r2SCAN predicts that the (11-20) facet of V₄CP₂ in P-62m, hexagonal has a surface energy per unit area of 2.20 J/m^2.

r2SCAN gives V₃Sn in Pm-3n, cubic a shear elastic modulus of 74 GPa and an E of 184 GPa.

r2SCAN gives a neutral vacant N site in strontium thiocyanate in C2/c, monoclinic (N-rich) a formation enthalpy of 3.56 eV.

r2SCAN with HSE06 band edges gives F incorporated on the Se sublattice in Ag₂CdSiSe₂S₂ in C2, monoclinic an emission FWHM at 300 K for hole capture in charge state -1 of 0.30 eV.

HLE17 predicts that ordered Ba₀.₅Sr₀.₅F₂ in P4/mmm, tetragonal ((1,1) superlattice) has a me* of 0.71 mₑ.

r2SCAN+rVV10 predicts that Mn2AlB2 MAB phase in Cmmm (-2% uniaxial strain along [100]) has a V/N of 8.8 Å³ per atom. When unstrained Mn2AlB2 (Cmmm) is measured, the volume is 9.35 Å³/atom (diffraction).

r2SCAN+rVV10 gives As₁₇Ge₂₆Sb₁₃Se₄₄ glass (remark: a learned potential made the glass) a harmonic phonon specific heat at 500 K of 0.298 kJ/(kg K) and a harmonic phonon specific heat at 600 K of 0.300 kJ/(kg K).

r2SCAN gives CaV₂O₆·4H₂O in P-1, triclinic an electron density-of-states effective mass of 14 mₑ, a conduction band effective density of states Nc at 300 K of 1.3e+21 cm^-3, an E_CB2 − E_CB1 of 0.00 eV, an effective mass (holes) of 3.8 mₑ, a mh* (DOS) of 6.9 mₑ and an effective density of states in the valence band at 300 K of 4.6e+20 cm^-3.

r2SCAN gives Zr2Ni3CuAl2 in P3m1 an Im ε_inter at ħω = 0.5 eV of 39, an Im ε_inter at ħω = 0.75 eV of 42, an Im ε_inter at ħω = 1 eV of 24, an Im ε_inter at ħω = 1.25 eV of 15, an Im ε_inter at ħω = 1.5 eV of 13 and an Im ε_inter at ħω = 2 eV of 16.

r2SCAN predicts that TiTaAu in P4/nmm, tetragonal has a ħω_p (intraband, unscreened) of 4.44 eV, a minimum Drude plasma frequency over polarization directions of 3.42 eV, a first (lowest) plasmon energy of 14.38 eV, an αs (opaque sample) of 43 %, a T_lum (film thickness 10 nm) of 17 % and a width of the photon-energy range with hyperbolic dispersion of 0.00 eV.

r2SCAN+U+rVV10 gives K₂Fe₂O(C₂O₄)₂Cl₂·4H₂O in Fdd2, orthorhombic an antiferromagnetic transition temperature of 78 K, a magnetic ordering temperature in the mean-field approximation of 613 K, a TCW of -621 K, a spin wave (SW) bandwidth WSW of 38 meV, a highest magnon speed of 17 km s⁻¹ and a spin-wave velocity along the slowest direction of 6.6 km s⁻¹.

HSE06 gives LiYAuGa in F-43m, cubic a N(E) within ~0.2 eV of EF of 0.436 states/eV per atom, a polycrystalline shear modulus in the Voigt-Reuss-Hill approximation of 8.84 GPa, an aggregate Young's modulus Y (VRH) of 25.37 GPa, an elastic stiffness constant C11 of 71.37 GPa, an elastic stiffness constant C12 of 61.66 GPa and an elastic stiffness constant C44 of 13.19 GPa.

r2SCAN gives Ti₂Nb₂C₃N in R-3m, rhombohedral an enthalpy of formation of -1.10 eV per atom.

LDA predicts that the (101) surface of IrO2 in P42/mnm (12.9 Å film) has a calculated energy gap of 0.00 eV. In experiments on bulk IrO2 (rutile, P42/mnm), the band gap is 0 eV (metallic, no gap).

r2SCAN predicts that Zr₄SnN₂S in P-6m2, hexagonal has a plasma energy of 4.98 eV, a root-mean-square Fermi velocity of 5.46 ×10⁵ m/s, a bulk resistivity × electron mean free path of 12.2 ×10⁻¹⁶ Ω m², a plasma frequency along the direction where it is lowest of 2.99 eV, a largest principal plasma frequency of 5.73 eV and a ρ × λ (best axis) of 9.38 ×10⁻¹⁶ Ω m².

WC predicts that Sb incorporated on the Te sublattice in Mg₂SiTe₄ in I-42m, tetragonal (1 in every 20 substituted) (remark: doubtful: it includes the strain energy of another functional's geometry) has a ΔE_sub of 1.59 eV.